Formula  Symmetry  System  Method  Remark  Result  experimental value
Ba2ZnP2  Ibam  -  DFT-r2SCAN  -  ΔE_f -1.11 eV per atom  -
ZrGe2O6  C2  -  DFT-r2SCAN  -  volume per atom 16.3 Å³ per atom  -
uranium monosilicide  Pnma  -  DFT-PBE  -  calculated density 11.27 g/cc; E_compound − E_competing phases 145 meV per atom; E_coh 5.63 eV per atom; DOS at the Fermi level 1.66 per eV per atom  density 10.4 g/cm³ (orthorhombic, theoretical density)
MgGeSi2O6  R3  ultrathin sheet, number of layers: 2  DFT (LDA)  -  cleaving energy 0.37 J/m2  -
LaAcO2Te  Cmcm  temperature: 300  PET-MAD, anharmonic (SCPH), static frequency at 300 K, on a structure that the potential relaxed and DFT didn't  -  static SCPH frequency of the lowest zone-center optical mode at 300 K using an MLIP 74 1/cm  -
hcp magnesium metal  -  -  MEAM (force field)  -  volume per atom 23.2 Å³ per atom  volume 23.79 Å³/atom (diffraction)
LaSc(BO3)2  R-3c  -  DFT-r2SCAN  -  ΔE_f -3.30 eV per atom  -
Si2H6IBr  P21  -  r2SCAN+D4  -  ΔE_f -0.18 eV per atom  -
tantalum monoarsenide  P-62m  -  DFT-PBEsol  -  bulk resistivity × MFP, c direction 28.07 10⁻¹⁶ Ω m²  -
CaSn(BO3)2  R-3  -  DFT-r2SCAN  -  average electron effective mass 0.71 m0  -
ZrNiAs  Pnma  -  DFT-r2SCAN  -  calculated density 8.13 g/cc; E_coh 5.36 eV per atom; DOS at the Fermi level 0.44 per eV per atom  -
Na2Li3AuS3  Aem2  -  DD-r2SCANH with spin-orbit coupling  -  calculated bandgap energy 3.81 eV  -
InGaAl2Se6  R3  neutral selenium vacancy (site 1 of 2), 30-atom supercell, elemental reference states  DFT-r2SCAN  -  ΔE_f 2.12 eV  -
Ag3AsS4  Pmn21  -  DFT-r2SCAN  -  calculated bandgap energy 0.64 eV  -
BaCuCoAs2  I-4m2  -  PET-OMat-S (machine-learned potential)  -  single-crystal elastic constant C44 33.32 GPa  -
copper(II) oxide  Cccm  -  a study of an altermagnet's splitting in HSE06 (with r2SCAN's k-mesh correction)  -  average altermagnetic splitting ⟨ΔE⟩ from HSE06 0.212 eV  -
Zr6ReTe2  P-62m  -  DFT-r2SCAN  -  ΔE_f -0.56 eV per atom  -
C40 niobium disilicide  -  -  DFT-PBE  doubtful: it includes the strain energy of another functional's geometry  ΔE_f -0.56 eV per atom  formation enthalpy -32.1 kcal/mol, or -0.464 eV/atom (298 K)
LiGaSi2O6  C2/c  -  DFT-r2SCAN  -  volume per atom 10.2 Å³ per atom  volume 10.12 Å³/atom (298 K, diffraction)
antifluorite K2Se  Fm-3m  -  DFT-PBEsol  -  Hill shear modulus 8.74 GPa; Young's modulus E in the Hill approximation 22.51 GPa; single-crystal elastic constant C11 31.05 GPa; single-crystal elastic constant C12 10.99 GPa; single-crystal elastic constant C44 7.97 GPa  -
Ag2TiBr6  R-3  -  GW (G0W0 from r2SCAN)  -  calculated bandgap energy 2.15 eV  -
Li3NbS4  I-42m  -  DFT-HSE06  -  calculated lowest direct bandgap 3.59 eV  -
KZnP  P63/mmc  -  DFT-r2SCAN  -  ΔE_f -0.59 eV per atom  -
β-molybdenum diboride  -  under biaxial strain of +1.5% in the (0001) plane, other dimensions fixed  DFT-r2SCAN  -  bulk resistivity × MFP, c direction 7.097 10⁻¹⁶ Ω m²; strain energy 8.942 meV per atom; mean in-plane stress (negative in compression) 10.01 GPa  -
barium monogermanide  Cmcm  -  DFT-r2SCAN  -  total solar absorptance of a smooth, flat surface 60 %; −ε′/ε″ (633 nm) 0.00; R(633 nm) 40 %; daylight transmittance at a film thickness of 10 nm 33 %; reflectivity difference ΔR between polarisations at λ = 633 nm 9 points; average interband ε_2 from 800 to 2500 nm 11.4  -
B32 LiIn  -  -  DFT-r2SCAN  -  magnetization M 0.00 μB per atom  -
Hg2ZnS2Se  P3m1  under uniaxial strain of -3% in the [1-100] direction  r2SCAN+rVV10  -  strain energy 2.885 meV per atom; uniaxial tensile stress (negative in compression) -1.248 GPa  -
HgAlS2  Amm2  -  DFT-r2SCAN  -  high-frequency dielectric constant 6.12  -
sodium-doped CuGaSe2 with a dopant concentration of 10^18.5 cm⁻³, grown at 550 °C with anion and copper shares of 1 and 0.7 respectively  -  -  VASP (PBEsol with hybrid band edges)  -  log₁₀ of the hole density in cm⁻³ 17.32; log₁₀ of the solute saturation concentration in cm⁻³ 18.92; supersaturation Δμ -0.0693 eV  -
hexagonal lanthanum oxysulphide  -  -  PET-OMAD-S+D3(BJ) (machine-learned potential)  -  volume per atom 18.9 Å³ per atom  volume 19.70 Å³/atom (diffraction)
TaMoSe  P4/nmm  non-spin-polarized  r2SCAN+D4  -  volume per atom 18.5 Å³ per atom  -
CaCrF6  R-3  -  spin-polarised G0W0 from HSE06  -  energy of the lowest unoccupied d state relative to the CBM (G0W0 on HSE06) 0.00 eV  -